DFT results

At the r²SCAN+rVV10 level, cubic boron arsenide in F-43m (temperature: 300) shows a lattice thermal conductivity along the most conductive direction at 300 K (BTE, r2SCAN) of 1424.94 W/m-K, a mean κ<sub>lat</sub> at 300 K with no phonon–isotope scattering (r2SCAN phonon BTE) of 1670.79 W/m-K, a relative weight of four-phonon processes in the scattering of heat-conducting phonons at 300 K (r2SCAN Boltzmann transport) of 24.0 %, a Λ at κ<sub>cum</sub>/κ<sub>L</sub> = 0.5 (r2SCAN phonon BTE, 300 K) of 1290.8 nm, an aa component of the lattice thermal conductivity tensor at 300 K (BTE with r2SCAN force constants) of 1424.94 W/m-K and a b-axis lattice thermal conductivity at 300 K from the Boltzmann transport equation with r2SCAN of 1424.94 W/m-K. As measured, BAs (F-43m) has a thermal conductivity of 1000 W/(m K) (zincblende, single crystal, grown by chemical vapor transport).

At the r²SCAN+rVV10 level, Au<sub>2</sub>BaGeSe<sub>4</sub> in I222 shows a lattice thermal conductivity along the most conductive direction at 300 K (BTE, r2SCAN) of 1.45 W/m-K.

According to r²SCAN, cubic potassium tantalate (temperature: 300) has a lattice thermal conductivity along the most conductive direction at 300 K (BTE, r2SCAN) of 9.56 W/m-K, a mean κ<sub>lat</sub> at 300 K with no phonon–isotope scattering (r2SCAN phonon BTE) of 9.61 W/m-K, a relative weight of four-phonon processes in the scattering of heat-conducting phonons at 300 K (r2SCAN Boltzmann transport) of 26.0 %, a Λ at κ<sub>cum</sub>/κ<sub>L</sub> = 0.5 (r2SCAN phonon BTE, 300 K) of 5.7 nm, an aa component of the lattice thermal conductivity tensor at 300 K (BTE with r2SCAN force constants) of 9.56 W/m-K and a b-axis lattice thermal conductivity at 300 K from the Boltzmann transport equation with r2SCAN of 9.56 W/m-K. Experiment gives it a thermal conductivity of 13.4 W/(m K) (300 K, 3-omega).

According to r²SCAN, Y<sub>2</sub>CSe in P6<sub>3</sub>/mmc (temperature: 300) has a lattice thermal conductivity along the most conductive direction at 300 K (BTE, r2SCAN) of 8.64 W/m-K, a mean κ<sub>lat</sub> at 300 K with no phonon–isotope scattering (r2SCAN phonon BTE) of 8.75 W/m-K, a relative weight of four-phonon processes in the scattering of heat-conducting phonons at 300 K (r2SCAN Boltzmann transport) of 7.4 %, a Λ at κ<sub>cum</sub>/κ<sub>L</sub> = 0.5 (r2SCAN phonon BTE, 300 K) of 21.5 nm, an aa component of the lattice thermal conductivity tensor at 300 K (BTE with r2SCAN force constants) of 8.64 W/m-K and a b-axis lattice thermal conductivity at 300 K from the Boltzmann transport equation with r2SCAN of 8.64 W/m-K.

At the r²SCAN level, W<sub>3</sub>Mg<sub>2</sub>O<sub>8</sub> in Cm shows a lattice thermal conductivity along the most conductive direction at 300 K (BTE, r2SCAN) of 19.37 W/m-K.

At the r²SCAN level, GaAlB<sub>2</sub>O<sub>6</sub> in R-3 (temperature: 300, grain: 20) shows a lattice thermal conductivity along the most conductive direction at 300 K (BTE, r2SCAN) of 21.38 W/m-K, a mean κ<sub>lat</sub> at 300 K with no phonon–isotope scattering (r2SCAN phonon BTE) of 21.18 W/m-K, a relative weight of four-phonon processes in the scattering of heat-conducting phonons at 300 K (r2SCAN Boltzmann transport) of 2.8 %, a Λ at κ<sub>cum</sub>/κ<sub>L</sub> = 0.5 (r2SCAN phonon BTE, 300 K) of 53.8 nm, an aa component of the lattice thermal conductivity tensor at 300 K (BTE with r2SCAN force constants) of 21.38 W/m-K and a b-axis lattice thermal conductivity at 300 K from the Boltzmann transport equation with r2SCAN of 21.38 W/m-K.

According to r²SCAN+rVV10, Er<sub>2</sub>SeS<sub>2</sub> in Immm has a lattice thermal conductivity along the most conductive direction at 300 K (BTE, r2SCAN) of 8.36 W/m-K.

At the r²SCAN level, Al<sub>2</sub>ZnSiAs<sub>4</sub> in I-42m (temperature: 300) shows a lattice thermal conductivity along the most conductive direction at 300 K (BTE, r2SCAN) of 30.59 W/m-K, a mean κ<sub>lat</sub> at 300 K with no phonon–isotope scattering (r2SCAN phonon BTE) of 31.62 W/m-K, a relative weight of four-phonon processes in the scattering of heat-conducting phonons at 300 K (r2SCAN Boltzmann transport) of 10.0 %, a Λ at κ<sub>cum</sub>/κ<sub>L</sub> = 0.5 (r2SCAN phonon BTE, 300 K) of 363.6 nm, an aa component of the lattice thermal conductivity tensor at 300 K (BTE with r2SCAN force constants) of 30.40 W/m-K and a b-axis lattice thermal conductivity at 300 K from the Boltzmann transport equation with r2SCAN of 30.40 W/m-K.

At the r²SCAN level, WYB<sub>4</sub> in Pbam shows a lattice thermal conductivity along the most conductive direction at 300 K (BTE, r2SCAN) of 54.17 W/m-K.